rhombohedral BaNbP2 in R-3m; WC; calculated band gap: 0.00 eV
monoclinic SiSeS in C2/m; GW (G₀W₀@r2SCAN); calculated band gap: 4.11 eV
orthorhombic GdTe3 in Cmcm; HSE06; calculated band gap: 0.00 eV
monoclinic NiMnSc2O6 in P21/c; GW (G₀W₀@r2SCAN); calculated band gap: 2.83 eV
Rb2BaPb2S4 in C2/m; HSE06; calculated band gap: 1.86 eV
tetragonal ordered Mg0.25Cd0.25Zn0.5O in I-42m; DD-PBE0; calculated band gap: 2.64 eV
Mg2Y3 in P4/mmm, at 3 GPa; optPBE-vdW; calculated band gap: 0.00 eV
rhombohedral Cs2Li2PuO6 in R-3m; HSE06; calculated band gap: 2.50 eV
cubic Xe in Im-3m, under 2 GPa; HSE06+D3; calculated band gap: 7.51 eV; vs expt.: Xe (Fm-3m) at ambient pressure: band gap 9.3 eV (exciton series limit in absorption and reflection)
rocksalt MgS; HSE06; calculated band gap: 3.80 eV
Ba3Mg4Cd2As6 in I4/mmm; HSE06+D3; calculated band gap: 0.97 eV
YbB4O7 in Pmn21; HSE06; calculated band gap: 4.94 eV
FrEuSb in P4/nmm; HSE06; calculated band gap: 1.54 eV
orthorhombic ZnGeO3 in Amm2; HSE06; calculated band gap: 3.38 eV
cubic BiCu3Te4 in P-43m; r²SCAN; calculated band gap: 0.00 eV
BaSrGa4O8 in Imm2; HSE06; calculated band gap: 4.94 eV
Pd12AuSn3 in P4/mmm; HSE06; calculated band gap: 0.00 eV
orthorhombic ordered Cs0.5K0.5S in Imm2, with the lattice vectors of CsRbS2; HSE06; calculated band gap: 2.81 eV
Na4BrCl3 in Pm-3m; HSE06; calculated band gap: 6.19 eV
trigonal LaAu2AgAl2 in P-3m1; HSE06; calculated band gap: 0.00 eV
CoOs(NH3)6(SCN)6 in P-1; r2SCAN+rVV10; calculated band gap: 0.70 eV
trigonal Ru4PtNi in P3m1; r2SCAN+rVV10; calculated band gap: 0.00 eV
Pd7O8 in Pm-3; HSE06; calculated band gap: 0.00 eV
orthorhombic ordered Rb0.5Na0.5Mg0.25Cd0.75Bi in Fmm2; LDA; calculated band gap: 0.00 eV